Computed values

rigid-ion Morse (force field) run on NiTiO3 (Pnma) (remark: without LO-TO splitting) finished: top zone-centre optical mode = 826 cm-1 [measured: NiTiO3 (R-3): highest zone-centre phonon = 705 cm⁻¹ (powder, Raman spectroscopy)]
r2SCAN+SOC run on ReFePt (P3m1) (remark: not the ground state) finished: magnetic moment per atom = 0.79 μ_B/atom
PBEsol run on HfSn3S6Se2 (C2/m) (remark: without LO-TO splitting) finished: top zone-centre optical mode = 308 cm-1
r2SCAN+U+rVV10 run on LiMnCl4 (P-1) finished: exfoliation energy = 12.1 meV Å⁻², layer exfoliation energy (ΔE_exf) = 45 meV per atom, depth of the monolayer valence band maximum below the vacuum level = 8.07 eV, single-layer electron affinity = 6.62 eV
r2SCAN run on Sc2Cu3 (Cmce) finished: average volume per atom = 16.3 Å3/atom
r2SCAN+rVV10 run on CuMnTe4 (P2/m) finished: magnitude of the spin contribution to the manganese magnetic moment in the presence of SOC = 3.91 μ_B, net spin moment μS from a spin-orbit calculation = 3.78 μB per formula unit
vdW-DF2 run on In3Al2P3Sb2 (Cm), (010) slab, film thickness 8.4 Å finished: surface ionization potential (IP) = 5.43 eV
r2SCAN+rVV10 run on Sr2YGaTe5 (Cmc21), neutral yttrium vacancy (V_Y), under yttrium-rich conditions finished: E_form = 6.42 eV